Formula	Symmetry	Case	Method	Remark	Result	experiment
Y3SbTe2	P-3m1	-	DFT-PBEsol	-	lowest Γ-point phonon frequency excluding acoustic modes (imaginary reported as negative) 82.73 1/cm; phonon-limited basal-plane resistivity at 300 K 31.57 μΩ cm; phonon-induced electrical resistivity in the c direction at 300 K 30.48 μΩ cm; electron-phonon interaction constant lambda 0.489; electron mean free path λ (300 K) 5.154 nm	-
GaYBa	P4/nmm	-	DFT-r2SCAN	-	Y–Ga nearest-neighbor distance 2.99 Å; Ba–Ga nearest-neighbor distance 3.32 Å	-
IrCoMg4La2	Amm2	-	DFT-r2SCAN	-	plasma energy ħω_p 2.40 eV; RMS Fermi velocity 3.09 ×10⁵ m/s; bulk resistivity × electron mean free path 29.7 ×10⁻¹⁶ Ω m²; lowest free-carrier plasma energy 1.83 eV; ω_p,max 3.14 eV; ρλ along the most favorable axis 19.1 ×10⁻¹⁶ Ω m²	-
La4AgN	Pmmn	-	DFT-r2SCAN	-	ρλ along the worst axis 30.3 ×10⁻¹⁶ Ω m²	-
tetragonal TiAlN2 (001) [rock salt (100)]/hexagonal InN (11-20)	-	-	r²SCAN+rVV10	-	d_min (film–substrate) 1.88 Å; interfacial dipole shift -2.66 eV	-
SrO2	Cmcm	-3% uniaxial strain along [100], other dimensions held	DFT-r2SCAN	-	lowest Γ-point phonon frequency excluding acoustic modes (imaginary reported as negative) 81.62 1/cm; mean clamped-ion dielectric constant 2.701; n_avg (long-wavelength limit, mean over directions) 1.644	-
Ga2K3Sb2	Immm	-	r²SCAN+rVV10	-	DOS at the Fermi level (SOC included) 0.26 per eV per atom	-
ZnIrCaGe2	I-4m2	-	DFT-r2SCAN	metallic, and in good metals electrons carry most of the heat	B/G ratio 2.60; longitudinal sound velocity 4.29 km s⁻¹; transverse wave speed c_T 2.16 km s⁻¹; mean acoustic wave velocity 2.42 km s⁻¹; Debye temp. 275 K; minimum phonon thermal conductivity 0.69 W/(m·K)	-
Be2Te7Cl6	Pnnm	-	r²SCAN+rVV10	-	conduction-band effective mass 1.60 mₑ	-
PtKCs2O2	Pnnm	-	r²SCAN+rVV10	-	effective density of states at the valence band edge at 300 K 8.5e+20 cm^-3; valence-band separation E_v1 − E_v2 within the VBM spin channel 0.00 eV; magnitude of the VBM offset between spin channels 0.28 eV	-
AlCa3N3	P21/c	Li at the Ca position, Wyckoff position 4e (0.35, 0.72, 0.8), at the chemical potential limit most favorable to the defect	r²SCAN with HSE06 band edges	further charges may be stable	defect formation energy with E_F halfway between the VBM and CBM 0.39 eV	-
Al3Co4Fe	P4/mmm	-	DFT-r2SCAN	-	shear elastic modulus 127 GPa; Young's modulus E 313 GPa; Poisson ratio (ν) 0.23; D_calc 6.79 g cm⁻³; bulk modulus 192 GPa; A_U 0.38	-
Ni2CaO4	P-1	-	r²SCAN+U shifted to the HSE06 gap	-	principal index of refraction at λ = 589 nm with vibration direction 50° from c 2.08; principal index of refraction at λ = 589 nm with vibration direction 43° from c 2.46; refractive index n at 36° from [010] (λ = 589 nm) 2.61	-
SnCa3Se4	Cmmm	-	r²SCAN+rVV10	-	formation energy relative to the convex hull 39 meV per atom; cohesive energy (E_coh) 4.45 eV/atom; D_calc 4.37 g cm⁻³; ΔH_f (incl. SOC) -1.828 eV/atom	-
lanthanum oxytelluride	I4/mmm	Zr at the La position	r²SCAN with HSE06 band edges	-	E(+1/0) - E_VBM 1.82 eV; E_CBM - E(+1/0) 0.95 eV; E(0/-1) - E_VBM 2.74 eV; E_CBM - E(0/-1) 0.04 eV	-
Cu2SrO3	Cmmm	-	r²SCAN+U	-	net magnetization per magnetic atom after relaxation of the spin directions 0.00 Bohr magnetons	-
CuNi8Sc3	R3m	-	DFT-r2SCAN	-	volume per atom 12.8 A^3/atom	-
hexagonal close-packed nickel	-	+3% shear, axes [1-100] and [11-20]	DFT-r2SCAN	-	total magnetic moment per atom 0.69 Bohr magnetons per atom	unstrained Ni (fcc, Fm-3m): saturation moment per atom = 0.6 μB
C6H4BO2Cl	C2/c	-	r²SCAN+rVV10	-	c-axis hole effective mass 1.1 mₑ; hole effective mass along b 12 mₑ; hole effective mass perpendicular to the bc plane 32 mₑ	-
Ni2WMoTi4	P4/mmm	-	DFT-PBEsol	-	DOS near E_F (about ±0.2 eV) 0.937 states/eV per atom; G_H 58.35 GPa; E_VRH 158.0 GPa; elastic stiffness c11 272.8 GPa; elastic stiffness c12 158.1 GPa; elastic stiffness c13 119.5 GPa	-
plutonium selenide	Pm-3m	-	SevenNet-l3i5 (machine-learned potential)	-	volume per atom 23.9 A^3/atom	PuSe (Fm-3m): volume = 24.05 Å³/atom (diffraction)
Ba2Y2O5	P4/mmm	-	DFT-r2SCAN	-	C11 141 GPa; C12 139 GPa; C13 58.3 GPa; C33 122 GPa; C44 34.4 GPa; C66 73.1 GPa	-
TaN (10-10) [P-6m2]/cubic SrSe (100)	-	-	r²SCAN+rVV10	this method failed a lab check: work of separation	ideal work of separation 0.543 J/m2	-
LuScSe2O6F2	Pm	-	DSH	-	calculated energy gap 7.11 eV	-
CaCo3Si2	P6/mmm	-	DFT-r2SCAN	-	volume-specific absorption cross-section σ_abs/V of a small sphere in H₂O (400–700 nm) 24 μm²/μm³; volume-specific absorption cross-section σ_abs/V of a small sphere in H₂O (700–1350 nm) 5.5 μm²/μm³	-
Al8Rh2Fe	Immm	-	DFT-r2SCAN	-	average QTAIM charge of Fe -1.76 e; average QTAIM charge of Rh -4.34 e; average QTAIM charge of Al 1.30 e	-
Pu2NSCl2	Pmc21	-	DFT-HSE06	-	calculated energy gap 1.15 eV	-
Cu2BeGeS4	I-4	biaxially strained by -1.5% in the (001) plane	DFT-HSE06	-	calculated energy gap 2.46 eV	-
NaPb2CeS4	P2/m	-	DFT-HSE06	-	calculated energy gap 2.17 eV	-
Pt2Nb	Immm	biaxially strained by -0.8% in the (001) plane	PET-MAD-S 1.6 (machine-learned potential)	-	lowest Γ-point phonon frequency excluding acoustic modes (imaginary reported as negative) 101.8 1/cm	-
ordered Ba0.5Sr0.5O2(100) slab	C2/m	outermost layer 2 O, subsurface BaSr, from the bulk band edges	DFT-HSE06	-	conduction band minimum below the vacuum level 0.95 eV	-
AlTi4CO2	P63/mmc	-	DFT-r2SCAN	-	electric field gradient V_zz at O -0.47 ×10²¹ V/m²; EFG asymmetry parameter η at the O site 0.00; size of the O NMR quadrupolar coupling C_Q 0.290 MHz; max. NQR freq. (O) 0.087 MHz	-